Laboratory data

[experimental] CaB6 (CaB6 type, Pm-3m, 7 atoms per cell): unit cell volume = 71 Å³
[experimental] Mn3GaC (Pm-3m, 5 atoms per cell, 295 K): unit cell volume = 59 Å³
[experimental] MoIr3 (P63/mmc, Z = 2, diffraction): unit cell volume = 114 Å³
[experimental] NaBO2 (R-3c, hexagonal axes, 72 atoms per cell, X-ray diffraction): unit cell volume = 793 Å³
[experimental] Fe2AlO4 (Fd-3m, Z = 8, powder XRD): unit cell volume = 574 Å³
[experimental] BiTeBr (P3m1, Z = 1, 295 K, powder X-ray diffraction): unit cell volume = 101 Å³
[experimental] V3B2 (P4/mbm, Z = 2, diffraction): unit cell volume = 100 Å³
[experimental] MnFe2O4 (spinel, Fd-3m, 56 atoms per cell): unit cell volume = 616 Å³
[experimental] Ag2PdS (Cmcm, 16 atoms per cell, powder X-ray diffraction): unit cell volume = 272 Å³
[experimental] AuSO4 (Pbca, 48 atoms per cell, diffraction): unit cell volume = 706 Å³
[experimental] SmF3 (hexagonal LaF3 type, P-3c1, Z = 6, high-temperature modification): unit cell volume = 313 Å³
[experimental] Y3Si3O10F (P21/c, 68 atoms per cell, diffraction): unit cell volume = 836 Å³
[experimental] Sc3CoC4 (orthorhombic high-temperature phase, Immm, Z = 2, 300 K, synchrotron powder XRD): unit cell volume = 178 Å³
[experimental] HgI (HgCl type, I4/mmm, 8 atoms per cell): unit cell volume = 283 Å³
[experimental] Al9Mn3Si (β, hexagonal, P63/mmc, Z = 2): unit cell volume = 379 Å³
[experimental] H2PbC4O4 (P21/c, 44 atoms per cell, 293 K, diffraction): unit cell volume = 536 Å³